Computed values

We ran r²SCAN+rVV10 on vanadium(V) fluoride in Pnma and found that its band gap pressure coefficient is -15.8 meV/GPa, its computed bandgap volume deformation potential αV is 0.27 eV, its computed direct band gap deformation potential ∂Eg,dir/∂ln V is 0.20 eV and its bulk modulus under hydrostatic loading is 17.1 GPa.
We ran r²SCAN+U on GaCrO₃ in C2/c and found that its band gap pressure coefficient is 17.0 meV/GPa, its computed bandgap volume deformation potential αV is -3.26 eV, its computed direct band gap deformation potential ∂Eg,dir/∂ln V is -3.73 eV, its volume dependence of the magnetic moment, ∂ln m/∂ln V is 0.18 and its bulk modulus under hydrostatic loading is 192 GPa.
We ran DFT (r2SCAN) on lithium bismuthate in Pccn and found that its band gap pressure coefficient is 53.6 meV/GPa, its computed bandgap volume deformation potential αV is -5.18 eV, its computed direct band gap deformation potential ∂Eg,dir/∂ln V is -5.18 eV and its bulk modulus under hydrostatic loading is 96.7 GPa.
When nowackiite (Cu₆Zn₃As₄S₁₂) is calculated with DFT (r2SCAN), the band gap pressure coefficient is 17.9 meV/GPa, the computed bandgap volume deformation potential αV is -1.24 eV, the computed direct band gap deformation potential ∂Eg,dir/∂ln V is -3.46 eV and the bulk modulus under hydrostatic loading is 69.2 GPa.
We ran r²SCAN+rVV10 on La₃AuGeSe₇ in P6₃ and found that its band gap pressure coefficient is -20.9 meV/GPa, its computed bandgap volume deformation potential αV is 1.24 eV, its computed direct band gap deformation potential ∂Eg,dir/∂ln V is 1.30 eV and its bulk modulus under hydrostatic loading is 59.5 GPa.
We ran r²SCAN+U on Ba₄FeTaO₈ in Cmmm and found that its band gap pressure coefficient is 0.3 meV/GPa, its computed bandgap volume deformation potential αV is -0.04 eV, its computed direct band gap deformation potential ∂Eg,dir/∂ln V is -0.17 eV, its volume dependence of the magnetic moment, ∂ln m/∂ln V is 0.03 and its bulk modulus under hydrostatic loading is 111 GPa.
We ran r²SCAN+U on V₂SbO₆ in P4₂nm and found that its band gap pressure coefficient is -7.5 meV/GPa, its computed bandgap volume deformation potential αV is 1.74 eV, its computed direct band gap deformation potential ∂Eg,dir/∂ln V is 1.94 eV, its volume dependence of the magnetic moment, ∂ln m/∂ln V is 0.27 and its bulk modulus under hydrostatic loading is 232 GPa.
We ran r²SCAN+U on spinel manganous ferrite in Fd3̄m and found that its band gap pressure coefficient is -21.3 meV/GPa, its computed bandgap volume deformation potential αV is 3.67 eV, its computed direct band gap deformation potential ∂Eg,dir/∂ln V is 3.67 eV, its volume dependence of the magnetic moment, ∂ln m/∂ln V is 0.17 and its bulk modulus under hydrostatic loading is 172 GPa. Experimentally, it has a bulk modulus of 185 GPa (spinel).
When BiTeO₄ in C2 is calculated with DFT (r2SCAN), the band gap pressure coefficient is 23.8 meV/GPa, the computed bandgap volume deformation potential αV is -1.89 eV, the computed direct band gap deformation potential ∂Eg,dir/∂ln V is -0.96 eV and the bulk modulus under hydrostatic loading is 79.5 GPa.
When potassium pyruvate in P2₁/c is calculated with r²SCAN+rVV10, the band gap pressure coefficient is -83.7 meV/GPa, the computed bandgap volume deformation potential αV is 1.19 eV, the computed direct band gap deformation potential ∂Eg,dir/∂ln V is 0.56 eV and the bulk modulus under hydrostatic loading is 14.2 GPa.
We ran DFT (r2SCAN) on Ti₂FeNiBi₂ in I4̄2d and found that its band gap pressure coefficient is 27.5 meV/GPa, its computed bandgap volume deformation potential αV is -2.62 eV, its computed direct band gap deformation potential ∂Eg,dir/∂ln V is -4.40 eV, its volume dependence of the magnetic moment, ∂ln m/∂ln V is 6.88 and its bulk modulus under hydrostatic loading is 95.0 GPa.
When Ba₂Mn(HPO₄)₂(H₂PO₄)₂ in P2₁/c is calculated with r²SCAN+U, the band gap pressure coefficient is 15.5 meV/GPa, the computed bandgap volume deformation potential αV is -0.90 eV, the computed direct band gap deformation potential ∂Eg,dir/∂ln V is -0.91 eV, the volume dependence of the magnetic moment, ∂ln m/∂ln V is 0.00 and the bulk modulus under hydrostatic loading is 58.3 GPa.
We ran r²SCAN+U+rVV10 on NiTeO₄ in P2/m and found that its band gap pressure coefficient is -26.5 meV/GPa, its computed bandgap volume deformation potential αV is 1.18 eV, its computed direct band gap deformation potential ∂Eg,dir/∂ln V is 1.18 eV, its volume dependence of the magnetic moment, ∂ln m/∂ln V is 0.00 and its bulk modulus under hydrostatic loading is 44.6 GPa.
When zircon terbium orthovanadate is calculated with DFT (r2SCAN) (remark: 4f levels left out), the band gap pressure coefficient is 7.6 meV/GPa, the computed bandgap volume deformation potential αV is -1.07 eV, the computed direct band gap deformation potential ∂Eg,dir/∂ln V is -1.07 eV and the bulk modulus under hydrostatic loading is 141 GPa. Measurements on it find a bulk modulus of 122 GPa (zircon, powder, 300 K, high-pressure synchrotron XRD).
When Sr2CaSnS4 in P2/m is calculated with r²SCAN+rVV10, the band gap pressure coefficient is -99.4 meV/GPa, the computed bandgap volume deformation potential αV is 5.76 eV, the computed direct band gap deformation potential ∂Eg,dir/∂ln V is 1.32 eV and the bulk modulus under hydrostatic loading is 58.0 GPa.
When silicon(IV) oxide in Ibam is calculated with DFT (r2SCAN), the band gap pressure coefficient is 98.6 meV/GPa, the computed bandgap volume deformation potential αV is -2.86 eV, the computed direct band gap deformation potential ∂Eg,dir/∂ln V is -2.09 eV and the bulk modulus under hydrostatic loading is 29.0 GPa. As measured, SiO2 (amorphous, fused silica) has a bulk modulus of 37 GPa (298 K, adiabatic).
When Hg(ClO3)(OH) in Pbcm is calculated with r²SCAN+rVV10, the band gap pressure coefficient is 107 meV/GPa, the computed bandgap volume deformation potential αV is -3.98 eV, the computed direct band gap deformation potential ∂Eg,dir/∂ln V is -4.29 eV and the bulk modulus under hydrostatic loading is 37.2 GPa.
We ran r²SCAN+rVV10 on C₈H₂₂Al₂F₂N₂O₈P₂ in P1̄ and found that its band gap pressure coefficient is 169 meV/GPa, its computed bandgap volume deformation potential αV is -3.21 eV, its computed direct band gap deformation potential ∂Eg,dir/∂ln V is -3.32 eV and its bulk modulus under hydrostatic loading is 19.0 GPa.
We ran DFT (r2SCAN) on Pb4MnSb6S14 in P21/c and found that its band gap pressure coefficient is -109 meV/GPa, its computed bandgap volume deformation potential αV is 3.05 eV, its computed direct band gap deformation potential ∂Eg,dir/∂ln V is 3.06 eV, its volume dependence of the magnetic moment, ∂ln m/∂ln V is 0.09 and its bulk modulus under hydrostatic loading is 28.1 GPa.
We ran r²SCAN+rVV10 on C₁₂H₁₂CdI₂N₂ in C2/c and found that its band gap pressure coefficient is -0.3 meV/GPa, its computed bandgap volume deformation potential αV is 0.00 eV, its computed direct band gap deformation potential ∂Eg,dir/∂ln V is -0.23 eV and its bulk modulus under hydrostatic loading is 11.6 GPa.
We ran r²SCAN+rVV10 on BaLaS₂F in P4/nmm and found that its band gap pressure coefficient is -56.1 meV/GPa, its computed bandgap volume deformation potential αV is 3.13 eV, its computed direct band gap deformation potential ∂Eg,dir/∂ln V is 3.13 eV and its bulk modulus under hydrostatic loading is 55.8 GPa.
We ran DFT (r2SCAN) on SnTe₃O₈ in Ia3̄ and found that its band gap pressure coefficient is 94.3 meV/GPa, its computed bandgap volume deformation potential αV is -3.37 eV, its computed direct band gap deformation potential ∂Eg,dir/∂ln V is -3.36 eV and its bulk modulus under hydrostatic loading is 35.7 GPa.
We ran DFT (r2SCAN) on ZnH2C4O4 in C2/c and found that its band gap pressure coefficient is -89.8 meV/GPa, its computed bandgap volume deformation potential αV is 0.64 eV, its computed direct band gap deformation potential ∂Eg,dir/∂ln V is 0.64 eV and its bulk modulus under hydrostatic loading is 7.2 GPa.
We ran r²SCAN+rVV10 on C₂₂H₂₆Cd₂N₈O₁₈ in P1̄ and found that its band gap pressure coefficient is -79.3 meV/GPa, its computed bandgap volume deformation potential αV is 1.54 eV, its computed direct band gap deformation potential ∂Eg,dir/∂ln V is 1.43 eV and its bulk modulus under hydrostatic loading is 19.4 GPa.
We ran DFT (r2SCAN) on InTi₄Se₈ in F4̄3m and found that its band gap pressure coefficient is 4.0 meV/GPa, its computed bandgap volume deformation potential αV is -0.22 eV, its computed direct band gap deformation potential ∂Eg,dir/∂ln V is -0.17 eV, its volume dependence of the magnetic moment, ∂ln m/∂ln V is 0.43 and its bulk modulus under hydrostatic loading is 54.9 GPa.
We ran DFT (r2SCAN) on 6H-perovskite Ba₃BiIr₂O₉ and found that its band gap pressure coefficient is 1.1 meV/GPa, its computed bandgap volume deformation potential αV is -0.13 eV, its computed direct band gap deformation potential ∂Eg,dir/∂ln V is -0.21 eV, its volume dependence of the magnetic moment, ∂ln m/∂ln V is 0.32 and its bulk modulus under hydrostatic loading is 122 GPa.
When NbOIBr2 in C2 is calculated with r²SCAN+rVV10, the band gap pressure coefficient is 9.4 meV/GPa, the computed bandgap volume deformation potential αV is -0.15 eV, the computed direct band gap deformation potential ∂Eg,dir/∂ln V is -0.39 eV and the bulk modulus under hydrostatic loading is 16.0 GPa.
We ran DFT (r2SCAN) on Sr₄HfN₄ in P1̄ and found that its band gap pressure coefficient is 29.6 meV/GPa, its computed bandgap volume deformation potential αV is -2.22 eV, its computed direct band gap deformation potential ∂Eg,dir/∂ln V is -3.03 eV and its bulk modulus under hydrostatic loading is 75.1 GPa.
When ordered Sr₀.₅Ca₀.₅SO₄ in P3̄m1 is calculated with DFT (r2SCAN), the band gap pressure coefficient is 24.3 meV/GPa, the computed bandgap volume deformation potential αV is -1.54 eV, the computed direct band gap deformation potential ∂Eg,dir/∂ln V is -1.54 eV and the bulk modulus under hydrostatic loading is 63.4 GPa.
We ran r²SCAN+rVV10 on C₈H₁₂CdN₁₀O₂ in Cc and found that its band gap pressure coefficient is -77.7 meV/GPa, its computed bandgap volume deformation potential αV is 1.00 eV, its computed direct band gap deformation potential ∂Eg,dir/∂ln V is 0.87 eV and its bulk modulus under hydrostatic loading is 12.8 GPa.
We ran r²SCAN+rVV10 on C₃H₇FeN₂O₂S in P1̄ and found that its band gap pressure coefficient is -70.6 meV/GPa, its computed bandgap volume deformation potential αV is 0.77 eV, its computed direct band gap deformation potential ∂Eg,dir/∂ln V is 0.99 eV, its volume dependence of the magnetic moment, ∂ln m/∂ln V is 2.42 and its bulk modulus under hydrostatic loading is 11.0 GPa.
When AgBi(CO₃)₂ in C2/c is calculated with DFT (r2SCAN), the band gap pressure coefficient is 7.2 meV/GPa, the computed bandgap volume deformation potential αV is -0.28 eV, the computed direct band gap deformation potential ∂Eg,dir/∂ln V is -0.88 eV and the bulk modulus under hydrostatic loading is 38.7 GPa.